At the DFT-PBEsol level, Al4Sb3As (No. 166) shows a density of states within about 0.2 eV of the Fermi level of 0.413 states/eV per atom, a shear modulus (Hill average) of 27.11 GPa, a Young's modulus (Hill average) of 72.22 GPa, an elastic constant C11 of 104.9 GPa, an elastic constant C12 of 49.24 GPa and an elastic constant C13 of 57.40 GPa. At the DFT-PBEsol level, the (110) face of Pd-Ni-Zn-In compound PdNiZnIn (No. 216) (t_film = 4.3 Å) shows a density of states within about 0.2 eV of the Fermi level of 0.531 states/eV per atom. According to DFT-r2SCAN, Hf2Cu2Si2AsP (No. 99) has a density of states within about 0.2 eV of the Fermi level of 0.156 states/eV per atom. According to DFT-PBEsol, Mg2ScWS3O3 (No. 1) (remark: doubtful: a missing or small moment may come from starting with too little spin, or none) has a density of states within about 0.2 eV of the Fermi level of 0.318 states/eV per atom. According to r2SCAN+D3(BJ)-ATM+SOC, the Ba-Ag-Au-Ga compound BaAgAu2Ga (No. 119) has a density of states within about 0.2 eV of the Fermi level of 0.396 states/eV per atom. According to r2SCAN+D3(BJ)+SOC, the Ir-Al compound IrAl7 (No. 65) has a density of states within about 0.2 eV of the Fermi level of 0.313 states/eV per atom. At the DFT-PBEsol level, scandium titanium nitride (ScTiN) (No. 187) (at the lattice parameters of ScZrN) shows a density of states within about 0.2 eV of the Fermi level of 0.654 states/eV per atom, a Drude plasma energy (mean over directions) of 1.795 eV, a Drude plasma energy (in the basal plane) of 1.952 eV, a Drude plasma energy (along c) of 1.430 eV, a resistivity times mean free path, ρλ (mean over directions) of 39.38 10⁻¹⁶ Ω m² and a resistivity times mean free path, ρλ (in the basal plane) of 37.23 10⁻¹⁶ Ω m². According to rVV10, a freestanding sheet of Co2AsTe2 (bilayer, one layer rotated by 180°, Te directly above Te) has a density of states within about 0.2 eV of the Fermi level of 0.610 states/eV per atom and a binding energy of the two layers of 0.362 J/m². According to AM05, strontium ruthenium platinum silicide (Sr2RuPt3Si4) (No. 115) has a density of states within about 0.2 eV of the Fermi level of 0.391 states/eV per atom. According to r2SCAN+SOC, TbPo (Fm-3m) has a density of states within about 0.2 eV of the Fermi level of 1.946 states/eV per atom, a largest spin moment on one atom of 5.549 μB and a largest orbital moment on one atom, in size of 0.818 μB. According to DFT-HSE06, the (101) face of Sr-Ni-Sn compound SrNi4Sn2 (No. 140) (t_film = 8.2 Å) has a density of states within about 0.2 eV of the Fermi level of 0.406 states/eV per atom. According to TASK, Mg3Ga (I4/mmm) has a density of states within about 0.2 eV of the Fermi level of 0.329 states/eV per atom and a mean Fermi velocity of 10.13 10⁵ m/s. According to r2SCAN-L, the Ta-Pt-Zn compound TaPt3Zn2 (No. 123) has a density of states within about 0.2 eV of the Fermi level of 0.376 states/eV per atom. According to r2SCAN+D3(BJ), the (10-10) surface of Sc4AgCu2Ga (R-3m) (6.7 Å film) has a density of states within about 0.2 eV of the Fermi level of 0.842 states/eV per atom. At the DFT-PBEsol level, the (11-20) face of titanium tin bismuth nitride (Ti4SnBiN2) (No. 187) (t_film = 6.4 Å) shows a density of states within about 0.2 eV of the Fermi level of 0.672 states/eV per atom. According to DFT-r2SCAN, TiIrRhCu (F-43m) has a density of states within about 0.2 eV of the Fermi level of 0.966 states/eV per atom and a mean Fermi velocity of 2.861 10⁵ m/s. According to optB86b-vdW, the Ti-Pt compound TiPt7 (No. 225) has a density of states within about 0.2 eV of the Fermi level of 1.063 states/eV per atom. At the PBEsol+D3(BJ) level, SrCu (P63/mmc) shows a density of states within about 0.2 eV of the Fermi level of 0.559 states/eV per atom. At the DFT-HSE06 level, a film, in (10-10) orientation, of V-W compound V2W (t_film ≈ 11 Å, surface ∥ parent {211}_cubic) shows a density of states within about 0.2 eV of the Fermi level of 0.796 states/eV per atom. At the DFT-PBEsol level, the La-Zn-Al-Ga compound LaZnAl2Ga (No. 107) (at the lattice parameters of LaZnAl2Si) (remark: doubtful) shows a density of states within about 0.2 eV of the Fermi level of 0.323 states/eV per atom. According to vdW-DF-cx, hcp In (No. 194) has a density of states within about 0.2 eV of the Fermi level of 0.474 states/eV per atom, a mean Fermi velocity of 13.05 10⁵ m/s, a Drude plasma energy (mean over directions) of 9.659 eV, a Drude plasma energy (in the basal plane) of 9.285 eV, a Drude plasma energy (along c) of 10.37 eV and a resistivity times mean free path, ρλ (mean over directions) of 7.813 10⁻¹⁶ Ω m². Measurements on In (I4/mmm) find a plasma energy of 10.9 eV (unrestricted Drude plus two-Lorentz fit). According to DFT-r2SCAN, the (110) surface of TaMo3 (Fm-3m) (6.7 Å film) has a density of states within about 0.2 eV of the Fermi level of 1.024 states/eV per atom. At the optB88-vdW level, vanadium indium carbide (V2InC) (No. 194) shows a density of states within about 0.2 eV of the Fermi level of 0.690 states/eV per atom. According to MS-B86bl, barium platinum nitride (BaPtN) (No. 131) has a density of states within about 0.2 eV of the Fermi level of 0.282 states/eV per atom. According to r2SCAN+SOC, TiCu3S4 (I-42m) has a density of states within about 0.2 eV of the Fermi level of 0.917 states/eV per atom. At the AM05 level, Sn2Cd2Se3Te (No. 6) (at the lattice parameters of Zn2Cd2Se3Te) shows a density of states within about 0.2 eV of the Fermi level of 0.070 states/eV per atom. According to DFT-PBEsol, barium platinum zinc nitride (Ba2PtZnN) (No. 123) has a density of states within about 0.2 eV of the Fermi level of 0.708 states/eV per atom, a shear modulus (Hill average) of 27.33 GPa, a Young's modulus (Hill average) of 71.20 GPa, an elastic constant C11 of 90.20 GPa, an elastic constant C12 of 19.28 GPa and an elastic constant C13 of 32.95 GPa. According to vdW-DF3-opt2, the Ti-Pt compound Ti2Pt3 (No. 63) has a density of states within about 0.2 eV of the Fermi level of 0.647 states/eV per atom. According to DFT-HSE06, silver copper selenide (AgCuSe6) (No. 12) has a density of states within about 0.2 eV of the Fermi level of 0.266 states/eV per atom. At the DFT-PBEsol level, titanium palladium nitride (Ti2PdN) (No. 160) shows a density of states within about 0.2 eV of the Fermi level of 0.762 states/eV per atom, a mean Fermi velocity of 2.464 10⁵ m/s, a shear modulus (Hill average) of 73.07 GPa, a Young's modulus (Hill average) of 195.7 GPa, an elastic constant C11 of 315.6 GPa and an elastic constant C12 of 160.3 GPa. At the rVV10 level, HfZrS3Te (No. 156) (+0.75% isotropic strain within the (0001) plane) shows a density of states within about 0.2 eV of the Fermi level of 0.239 states/eV per atom, an energy relative to the unstrained cell of 0.936 meV/atom and a mean in-plane stress, positive in tension of 0.889 GPa. According to DFT-r2SCAN, Pd4Ni2Ge2Si (No. 38) has a density of states within about 0.2 eV of the Fermi level of 0.250 states/eV per atom.